NdAlBi2 (I4_122, no. 98) / r2SCAN / formation energy from the elements: -0.6 eV/atom
Ca4As2HBr (R3m, no. 160), R3m ordering, 30% unlike pairs / PET-OMat-S (machine-learned potential) (remark: doubtful: the cell's symmetry or starting geometry may have kept it from a lower structure) / formation energy from the elements: -1.1 eV/atom
MgMn4Ta4Nb4O24 (P2, no. 3) / r2SCAN+U / magnitude of m_s(Mn) with SOC: 4.20 Bohr magnetons
monoclinic FeGe, at 600 kelvin / r2SCAN (remark: metallic, and in good metals electrons carry most of the heat; the lattice part leaves out scattering by electrons, so may be too high) / a-axis lattice thermal conductivity: 1.6 W/(m·K) / κ_lat (b axis): 2.7 W/(m·K) / c-axis phonon thermal conductivity k_ph: 3.0 W/(m·K)
Cs2Li2SiTe4 (P-1, no. 2) / r2SCAN+rVV10 / tellurium 5p band centre (filled states only, valence band top at zero): -1.48 eV
Nb5Mo4Cr (P4/mmm) / r2SCAN / magnetic moment per atom: 0.0 Bohr magnetons per atom
V3Rh on CdZnTe2(001) / r2SCAN with HSE06 band edges (remark: this method failed its lab check) / barrier height Φ_Bn: 1.01 eV / barrier height Φ_Bp: 0.47 eV
Au5Ag4Bi (P3m1, no. 156) / PBEsol / formation energy from the elements: 0.2 eV/atom
Na2Pd3O4 (Immm, no. 71), uniaxial strain ε = -2% along [001] / HSE06 / softest optical mode frequency at q = 0 (negative if unstable): 76.99 cm⁻¹
ordered Sc3Te0.5Se0.5 (Amm2, no. 38), (001) plane strained biaxially by +3% / rMS-RPBEl (remark: doubtful: the average over energy may be far from the value at the Fermi level itself, and can even change the other way) / DOS within ~0.2 eV of E_F: 1.178 states/eV per atom
ordered Cs0.25Rb0.75IrTaO6 (C2, no. 5) / HSE06 / calculated electronic band gap: 1.7 eV
TlK2InCl4 (P2/m, no. 10) / r2SCAN+rVV10 / formation energy from the elements: -1.7 eV/atom
Ca4Mg2Ag5 (Ibam, no. 72) / r2SCAN / formation energy from the elements: -0.2 eV/atom
Cd4ZnTe5 (R3m), Zn vacancy, in the growth that favours it most / r2SCAN+rVV10 with HSE06 band edges / energy of defect formation with the Fermi level at the gap centre: 0.82 eV
ordered Hg0.25Cd0.75Se (P-43m, no. 215) / HSE06+SOC / intrinsic S at T = 600 K (DOS scattering model): -769 μV K⁻¹ / intrinsic S at T = 900 K (DOS scattering model): -505 μV K⁻¹
(1 0 0)-oriented ordered ZnS0.4Se0.2Te0.4 surface (I-4m2, no. 119), 4.0 Å thick layer / HSE06 / surface energy per unit area: 0.2 J/m^2
C14H12O2S2 (P-1, no. 2) / r2SCAN+rVV10 / S 3p orbital occupancy per atom: 2.7 / sulfur 3p band centre (filled states only, valence band top at zero): -4.67 eV
SrTiSiO5 (C2/c), interstitial H, in the growth that favours it most / r2SCAN with HSE06 band edges (remark: further charges may be stable) / formation energy at the VBM for charge state +1: -2.43 eV / formation energy at the VBM for charge state 0: 1.27 eV / formation energy at the VBM for charge state -1: 6.48 eV
CuGaZrSe3 (Cmcm, no. 63) / HSE06 / calculated electronic band gap: 0.9 eV
ordered AgTe0.5S1.5 (Cc, no. 9) / a fit to the RPA's screening (on r2SCAN's bands) / range-separation parameter of the model dielectric function: 1.27 Å⁻¹
K2Mn(CO3)2 (R-3m, no. 166) / r2SCAN+U / C11: 152 GPa / C12: 57.8 GPa / C13: 34.8 GPa / C33: 59.9 GPa / C44: 8.7 GPa / C14: 0.5 GPa
HgGa4As4S (Cm, no. 8) / HSE06+D3 / mean atomic volume: 23 Å^3/atom
FrAg2CuTe2 (C2/m) / HSE06+BSE / lowest direct exciton binding energy: 0.523 eV / lowest bright exciton energy: 2.395 eV
Sr2MgPt3Ga4 (P-4m2, no. 115) / r2SCAN / C11: 109 GPa / C12: 68.1 GPa / C13: 81.4 GPa / C33: 123 GPa / C44: 38.6 GPa / C66: 24.3 GPa
ordered Ba0.5Sr0.5SO4 (R-3, no. 148), at 5 GPa / r2SCAN (remark: without LO-TO splitting) / maximum zone-center phonon frequency (no LO-TO splitting): 1180 cm⁻¹
scheelite-type SrZnF4 / a hybrid's calculation of manganese's light (HSE06 ΔSCF on r2SCAN+U's structure, scaled to measurement) / Mn²⁺ emission energy: 2.189 eV
Ba3NbV2O9 (Cm, no. 8) / r2SCAN+U / incompressibility: 157 GPa
ordered ThSb0.5As0.25P0.25 (P2/m, no. 10) / r2SCAN+rVV10 / plasma frequency: 2.61 eV / rms band velocity at the Fermi level: 4.28 ×10⁵ m/s / electrical resistivity times electron MFP: 32.7 ×10⁻¹⁶ Ω m² / smallest intraband plasma frequency: 1.70 eV / max. plasma freq.: 2.99 eV / ρ × λ (best axis): 25.8 ×10⁻¹⁶ Ω m²
Mg2AsN3 (Cmc2_1, no. 36), H interstitial defect / DD-RSH-CAM / transition level (+1/-1) above E_v: 3.89 eV / transition level (+1/-1) below E_c: 1.06 eV
ordered Cd0.5Zn0.5CuO2 (P-42m, no. 111) / HSEsol / mean atomic volume: 11 Å^3/atom
cubic AlAs(110) on top of pyrochlore La2Zr2O7(110) / r2SCAN+rVV10 / interface separation energy: 1.10 J/m^2 / smallest cross-interface atomic separation: 1.78 Å / interfacial dipole: 1.78 eV
Li4Sn3 (Immm) / r2SCAN / mean atomic volume: 20 Å^3/atom